Formula & Symmetry & System & Method & Remark & Result & expt. \\
\hline
AgZnGaSe3 & Cm & - & r2SCAN + SOC & The undoped crystal's own electrons and holes change the coefficient by 10 μV/K or more up to 10¹⁸ per cm³ at 600 K and up to 10¹⁹ at 900 K, and the second set's often at heavier doping and lower temperature too. Those values, of which some even have their sign reversed, hang on the gap, and on giving electrons and holes the same relaxation time. r2SCAN usually makes a gap too narrow. HSE06 gives these bands a gap of 1.14 eV & undoped Seebeck coefficient (best conducting, 600 K) -152 μV/K; undoped Seebeck coefficient (best conducting, 900 K) -81 μV/K; undoped Seebeck coefficient (second, 600 K) -446 μV/K; undoped Seebeck coefficient (second, 900 K) -313 μV/K; undoped Seebeck coefficient (third, 600 K) -488 μV/K; undoped Seebeck coefficient (third, 900 K) -342 μV/K & - \\
In2O3 & Pbcn & (001) surface & r2SCAN & - & surface energy 1.48 J/m2 & - \\
hexagonal Cr$_{4}$ZnC$_{2}$P (11$\bar{2}$0) & P$\bar{6}$m2, no. 187 & film 5.7 angstroms in thickness & PBEsol+DMFT & - & largest lasting moment of a d shell in the paramagnet 2.840 μB; largest instantaneous moment of a d shell 3.220 μB & - \\
wurtzite gallium nitride & P6$_{3}$mc, no. 186 & complex of Zn substituting for Ga and Be substituting for Ga & HSE06 & the host may rearrange around Be_Ga–Zn_Ga(+1) & metastable transition level above valence band (+1/0) 0.60 eV; metastable transition level below conduction band (+1/0) 2.60 eV & - \\
CaAsP & C2 & - & r2SCAN & - & largest longitudinal e 0.20 C/m²; largest longitudinal d 2.6 pC/N; largest shear d 5.7 pC/N; size of hydrostatic d 0.3 pC/N; largest longitudinal g 17.6 mV m/N; largest thickness coupling k2 0.2 % & - \\
orthorhombic Ir$_{3}$Fe$_{3}$Cu$_{2}$ & Cmmm, no. 65 & biaxial ε$_{∥}$ = -2.4%, (001) plane & PBEsol & - & volume 12.2 Å³/atom & - \\
P4/mmm BaNb7O9(001) on Pnma Sb2Se3(100) & - & - & r2SCAN+rVV10 & this method failed a lab check: work of separation & work of separation 0.68 J/m² & - \\
monoclinic LaSeO$_{3}$H & P2$_{1}$/m, no. 11 & fixed LaSeO$_{3}$F cell & HSE06 & - & theoretical band gap 4.23 eV & - \\
wurtzite magnesium selenide & - & +2% (0001) biaxial strain, out-of-plane dimension fixed & r2SCAN & - & mean distance to the nearest neighbour 2.606 Å; shortest distance from Se to its first shell of neighbours 2.606 Å; longest distance from Se to its first shell of neighbours 2.612 Å & - \\
ZrAg4 & - & (110) film, about 14 Å thick ({210} on the underlying cubic axes), with Zn for the outermost Ag & PBEsol & - & work function 4.57 eV & - \\
tetragonal TiTa$_{2}$NbFe$_{8}$Sn$_{4}$ & P4/mmm, no. 123 & double counting: fixed, bands: r2scan, kelvin: 600 & r2SCAN+DMFT at 600 K with a fixed double counting & - & magnetic ions' share of the states at the poorer edge of the gap by DMFT, taken as 0 if there is no gap or a wide band sets it 0.00 % & - \\
rhombohedral La$_{6}$RuIr$_{2}$Au & R3, no. 146 & - & r2SCAN & - & permittivity at 633 nm (ε1) 3.8; permittivity at 633 nm (ε2) 18 & - \\
orthorhombic MgRhAuZn & Pmmm, no. 47 & - & r2SCAN & - & interband ε2 (0.5 eV) 38; interband ε2 (0.75 eV) 33; interband ε2 (1 eV) 30; interband ε2 (1.25 eV) 25; interband ε2 (1.5 eV) 21; interband ε2 (2 eV) 16 & - \\
trigonal CaCd$_{2}$As$_{2}$ & P$\bar{3}$m1, no. 164 & - & r2SCAN & - & theoretical band gap 0.77 eV & - \\
monoclinic SrMgGe$_{2}$O$_{6}$ & C2/c, no. 15 & hole carriers & HSE06 + SOC & The holes are so heavy that they may hop rather than move in bands, which the calculation assumes & highest power factor over relaxation time (300 K) 14 ×10¹⁰ W/(m K² s); highest power factor over relaxation time (600 K) 17 ×10¹⁰ W/(m K² s); highest power factor over relaxation time (900 K) 18 ×10¹⁰ W/(m K² s) & - \\
monoclinic ruthenium dioxide (RuO$_{2}$) & P2$_{1}$/c, no. 14 & - & r2SCAN & - & states at the Fermi level per eV per atom of its element (Ru 4d) 0.45; states at the Fermi level per eV per atom of its element (O 2p) 0.12 & - \\
AgMg2InS4 & I-42m & Zn on In's site & r2SCAN with HSE06 band edges & further charges may be stable & transition level above valence band (+1/-1) 0.58 eV; transition level below conduction band (+1/-1) 2.24 eV & - \\
hexagonal LaHgSi & P6$_{3}$/mmc, no. 194 & - & PET-OMat-S (machine-learned potential) & - & formation energy -0.51 eV/atom & - \\
monoclinic CaCuV$_{2}$O$_{7}$ & P2/c, no. 13 & - & r2SCAN & - & volume 13.7 Å³/atom & volume = 13.67 Å³/atom (diffraction) \\
monoclinic RbCuUSe$_{4}$ & P2$_{1}$/m, no. 11 & - & r2SCAN+rVV10 & - & nearest neighbours (Cu–Se) 2.35 Å; nearest neighbours (U–Se) 2.70 Å; nearest neighbours (Rb–Se) 3.30 Å & - \\
Cu$_{8}$Al & - & thin film exposing the (100) face, ~8 Å thick ({110} of the parent cubic lattice), outermost Cu replaced by Ag & SOGGA & doubtful & density of states within about 0.2 eV of the Fermi level 0.299 states/eV per atom & - \\
monoclinic Sr$_{8}$Fe$_{2}$Ru$_{2}$O$_{13}$ & C2/m, no. 12 & - & r2SCAN+U & - & rms displacement along one axis at 0 K (Sr) 0.039 Å; rms displacement along one axis at 0 K (Fe) 0.038 Å; rms displacement along one axis at 0 K (Ru) 0.033 Å; rms displacement along one axis at 0 K (O) 0.060 Å & - \\
rhombohedral ordered Hf$_{0.75}$Zr$_{0.25}$Nb$_{2}$ & R3m, no. 160 & - & r2SCAN & - & shear modulus 26.0 GPa; Young's modulus 73.6 GPa; Poisson ratio 0.42; density 9.53 g/cm³; hydrostatic bulk modulus 147 GPa; universal anisotropy index 0.01 & - \\
Cu2MgIn2S5 & C2221 & - & r2SCAN & - & electronic permittivity by r2SCAN 7.09 & - \\